First-principles data

* K3Li2CuF9 (space group #164): r2SCAN site moments (Cu) 1.04 μB
* ScPtZn (010) surface (space group #63), terminated by 2 Zn, with Pt beneath: r2SCAN work function 4.13 eV
* Cs3Bi2NpS6 (space group #12): r2SCAN+rVV10 shifted to the HSE06 gap theoretical onset above band gap 0.49 eV, onset of direct absorption at 10 per μm 3.99 eV, direct absorption at 589 nm 0.020 per μm, efficiency of an ideal solar cell 0.5 μm thick by direct absorption 11.1 %
* amorphous Ni0.56Y0.36Si0.08: r2SCAN (remark: a learned potential made the glass; this method failed its lab check) total thermal conductivity at 300 K 4.44 W/(m K), electronic thermal conductivity at 300 K 3.91 W/(m K), vibrational thermal conductivity at 300 K 0.53 W/(m K)
* K5NaO2Br2 (space group Amm2): r2SCAN+rVV10 formation energy -1.54 eV per atom
* Ag2TiI6O18 (space group #148), at 300 K: r2SCAN frequency below which heat is carried (50%) 32 cm-1, frequency below which heat is carried (90%) 326 cm-1
* Mn3Si (space group Fm-3m): r2SCAN formation energy -0.20 eV per atom [experimental value: formation enthalpy = -25.6 kcal/mol (298 K)]
* stannite Cu2MnSnS4 (space group I-42m), (001) surface, ending in half a plane of Cu over 2 S: r2SCAN moment within spheres of topmost atoms (Mn) 4.17 μB
* Cs4Na2BiAs (space group P-6m2): r2SCAN shifted to the HSE06 gap+SOC theoretical onset above band gap 0.49 eV, onset of direct absorption at 10 per μm 1.44 eV, direct absorption at 589 nm 31 per μm, efficiency of an ideal solar cell 0.5 μm thick by direct absorption 4.8 %
* Sc2CoNiAl (space group Imm2): r2SCAN reflectance (450 nm) 51 %, reflectance (550 nm) 57 %, reflectance (633 nm) 55 %, reflectance (650 nm) 55 %
* ordered Cd0.25Zn0.75S (space group #215), Cd_Zn defect, in the growth that favours it most: r2SCAN with HSE06 band edges formation energy with Fermi level in mid gap 0.06 eV
* Tl3Ba2PaS6 (space group #12): HSE06 theoretical least direct gap 2.76 eV, theoretical band gap with spin-orbit coupling 2.57 eV, theoretical least direct gap with spin-orbit coupling 2.66 eV
* CaOs2P2 (space group #139): r2SCAN resistivity times mean free path along worst axis 22.6 ×10⁻¹⁶ Ω m²
* TaSi2CGe2 (space group #44): rev-vdW-DF2 (remark: doubtful: it includes the strain energy of another functional's geometry) formation energy 0.29 eV per atom
* P-6m2 LiPd(10-10) on Pnma Ru2Si(001): r2SCAN+rVV10 work of separation 3.77 J/m², shortest distance across 2.50 Å, contact potential -0.05 eV
* KNaN (space group C2/m): r2SCAN+rVV10 nearest neighbours (N–N) 1.21 Å, nearest neighbours (K–N) 2.86 Å, nearest neighbours (Na–Na) 3.51 Å
* RuBr3 (space group #12): rVV10 volume 26.4 Å³ per atom [experimental value: RuBr3 (P63/mcm): volume = 26.69 Å³/atom (293 K, diffraction)]
* monazite-type LaVO4, Zr_La defect: HSE06 transition level above valence band (+1/0) 3.59 eV, transition level below conduction band (+1/0) 1.56 eV
* Rb2UF6 (space group #63): HSE06 electronic permittivity 2.24, refractive index 1.50, birefringence 0.015, reflectance below the gap 0.040, electronic polarisability 11.1 Å³ per formula unit [experimental value: Rb2UF6 (phase not stated): refractive index = 1.477 (middle principal value)]
* VCo (space group #221), -1.5% uniaxial strain along [111]: r2SCAN density of states within about 0.2 eV of the Fermi level 0.521 states/eV per atom, mean Fermi velocity 3.115 10⁵ m/s, spin polarisation near the Fermi level 68.54 %, largest spin moment on one atom 1.539 μB, orbital moment of the most magnetic element 0.040 μB, energy relative to the unstrained cell 2.599 meV/atom
* Ba2Ga2O5 (space group #74): r2SCAN shifted to the HSE06 gap refractive index at long wavelengths 1.98, electronic permittivity 3.94, refractive index at 589 nm 2.04, birefringence at long wavelengths 0.051, birefringence at 589 nm 0.053, Abbe number 20
* YAgSeS (space group #4): r2SCAN mean on site force constant (Ag) 44 N/m, mean on site force constant (Y) 107 N/m, mean on site force constant (Se) 102 N/m, mean on site force constant (S) 98 N/m
* Ni3Sn4 (space group #12), at 5 GPa: r2SCAN-L theoretical band gap 0.00 eV [experimental value: Ni3Sn4 (C2/m) at ambient pressure: band gap = 0 eV (metallic, no gap)]
* CuNpI6 (space group #12): r2SCAN+U+rVV10 net magnetic moment 0.25 μB per atom